Calculated properties

formula & symmetry & case & theory & volume [Å³ per atom] & measured \\
\hline
MgScCu4 & F-43m & -1% uniaxial strain along [111] & DFT (PBEsol) & 14 & - \\
ZrTa & No. 129 & - & rev-vdW-DF2 & 20 & - \\
Th16Au17In15 & No. 217 & - & r2SCAN meta-GGA & 27 & - \\
RuIrO3 & No. 14 & - & r2SCAN meta-GGA & 11 & - \\
Cu2In & No. 227 & - & WC & 14 & - \\
As2SeS2 & P21/c & - & r²SCAN+rVV10 & 24 & - \\
PtAl7 & No. 225 & - & r²SCAN+SOC & 15 & - \\
CdZn2STe2 & No. 119 & - & DFT (PBEsol) & 27 & - \\
CaYSe2 & P63/mmc & - & DFT (PBEsol) & 24 & - \\
Ir5CuAl4 & No. 123 & - & r2SCAN meta-GGA & 13 & - \\
NdRh3Si2 & Imma & - & r2SCAN meta-GGA & 16 & - \\
BaSrAs & F-43m & - & r²SCAN+rVV10 & 37 & - \\
Sc2HfN2 & No. 166 & - & BEEF-vdW & 14 & - \\
RuIn3 & P42/mnm & - & r2SCAN meta-GGA & 22 & - \\
IrSnPb & No. 129 & 1 + 1 superlattice & DFT (PBEsol) & 23 & - \\
InSbTe3 & No. 36 & - & rVV10 & 34 & - \\
Cd2HgZnTe3S & Pmm2 & - & PBEsol+D3(BJ) & 29 & - \\
ordered Sr0.5Ca0.5Al2 & No. 216 & - & r2SCAN meta-GGA & 22 & - \\
In6As5N & No. 157 & -1% biaxial strain in the (10-10) plane & DFT (PBEsol) & 25 & - \\
ScZrCo10 & No. 47 & - & r2SCAN meta-GGA & 13 & - \\
C4N5S3 & No. 2 & - & r²SCAN+rVV10 & 13 & volume 14.26 Å³/atom (293 K, diffraction) \\
Ba2NiIrSi2 & No. 115 & - & r²SCAN+rVV10 & 27 & - \\
Tl6CdF8 & R-3 & - & r2SCAN meta-GGA & 21 & - \\
B4P3As & No. 121 & -2% uniaxial strain along [001] & GFN1-xTB (tight binding) & 12 & - \\
BeB2O4 & No. 2 & - & r2SCAN meta-GGA & 7 & - \\
AuSnSb & No. 156 & at 1.5 GPa & HSE06 hybrid DFT & 24 & - \\
Cs2AuCdI & No. 129 & - & DFT (PBEsol) & 45 & - \\
Ti2CrCoPt2Al2 & No. 115 & - & r2SCAN meta-GGA & 14 & - \\
Ta2RuV2N5 & No. 156 & - & DFT (PBEsol) & 10 & - \\
Cu2WTe4 & No. 111 & - & r²SCAN+rVV10 & 28 & - \\
VOI2 & No. 71 & - & r²SCAN+U+rVV10 & 25 & - \\
In2HfBr2I4 & No. 12 & +3% biaxial strain in the (100) plane & HSE06 hybrid DFT & 42 & - \\